Computed values

* CaMg3O4 [Pm-3m, #221]: PBEsol highest zone-centre vibration of the computed cell 570.8 cm⁻¹, energy of mixing from CaO and MgO in the Fm-3m structure 129.7 meV/atom
* In2GaAsP2 [P4mm]: PET-OMAD-S (machine-learned potential) highest zone-centre vibration of the computed cell 300.9 cm⁻¹, energy of mixing from In3AsP2 and Ga3AsP2 in the P4mm structure 41.77 meV/atom
* rock-salt YS [Fm-3m]: PBEsol highest zone-centre vibration of the computed cell 300.7 cm⁻¹, Poisson's ratio (Hill average) 0.303, longitudinal speed of sound in a polycrystal 5.819 km/s, transverse speed of sound in a polycrystal 3.094 km/s, elastic Debye temperature 377.2 K [measured: Poisson's ratio 0.284 (single crystal, isotropic average of ultrasonic single-crystal elastic constants), longitudinal speed of sound 5794 m/s (NaCl type, polycrystal), transverse speed of sound 3.18 km/s (from the elastic constants, on a single crystal), Debye temperature 358 K (single crystal, calorimetric, low-temperature specific heat)]
* zinc-blende BeS: PBEsol highest zone-centre vibration of the computed cell 574.9 cm⁻¹
* W [Im-3m]: PBEsol highest zone-centre vibration of the computed cell 181.2 cm⁻¹, Poisson's ratio (Hill average) 0.293, longitudinal speed of sound in a polycrystal 5.251 km/s, transverse speed of sound in a polycrystal 2.842 km/s, elastic Debye temperature 376.9 K [measured: Poisson's ratio 0.27 (polycrystal, 298 K), longitudinal speed of sound 5410 m/s, or 5.41 km/s, transverse speed of sound 2.89 km/s (polycrystal, 295 K), Debye temperature 383 K (calorimetric, limit T to 0 K)]
* rock-salt NaH: PBEsol highest zone-centre vibration of the computed cell 840.3 cm⁻¹, Poisson's ratio (Hill average) 0.170, longitudinal speed of sound in a polycrystal 5.946 km/s, transverse speed of sound in a polycrystal 3.750 km/s, elastic Debye temperature 512.9 K
* TaVNb2Se10 [Pm, #6]: PET-MAD-S 1.6 (machine-learned potential) highest zone-centre vibration of the computed cell 400.3 cm⁻¹
* BaPb3Se4 [Pm-3m, #221]: PBE (remark: doubtful) highest zone-centre vibration of the computed cell 157.1 cm⁻¹
* HfTiO4 [I-4m2, #119], m/n superlattice, m = 1, n = 1: LDA highest zone-centre vibration of the computed cell 702.6 cm⁻¹
* Mg6Bi3Sb [Cm, #8]: PBEsol highest zone-centre vibration of the computed cell 273.3 cm⁻¹, energy of mixing from Mg3Sb2 and Mg3Bi2 in the P-3m1 structure 1.595 meV/atom
* ZnAl2O4 spinel [Fd-3m]: PBEsol highest zone-centre vibration of the computed cell 754.5 cm⁻¹
* HfZrSn2O8 [Pmm2, #25]: MACE-MPA-0 (machine-learned potential) highest zone-centre vibration of the computed cell 868.7 cm⁻¹
* hawleyite (CdS): PBEsol highest zone-centre vibration of the computed cell 285.3 cm⁻¹
* AuCu3-type ScIn3: PBEsol highest zone-centre vibration of the computed cell 197.4 cm⁻¹, Poisson's ratio (Hill average) 0.313, longitudinal speed of sound in a polycrystal 3.759 km/s, transverse speed of sound in a polycrystal 1.961 km/s, elastic Debye temperature 232.8 K
* fcc Ir [Fm-3m]: PBE highest zone-centre vibration of the computed cell 182.0 cm⁻¹, Poisson's ratio (Hill average) 0.240, longitudinal speed of sound in a polycrystal 5.418 km/s, transverse speed of sound in a polycrystal 3.168 km/s, elastic Debye temperature 428.8 K [measured: Poisson's ratio 0.26, longitudinal speed of sound 5.32 km/s (polycrystal), transverse speed of sound 3.145 km/s (298 K, quasi-isotropic), Debye temperature 425 K (A1)]
* Sr2SO [P4/mmm, #123]: PBEsol highest zone-centre vibration of the computed cell 287.6 cm⁻¹
* Cs2InBiBr5Cl [I4mm, #107]: PET-OMat-S (machine-learned potential) highest zone-centre vibration of the computed cell 185.7 cm⁻¹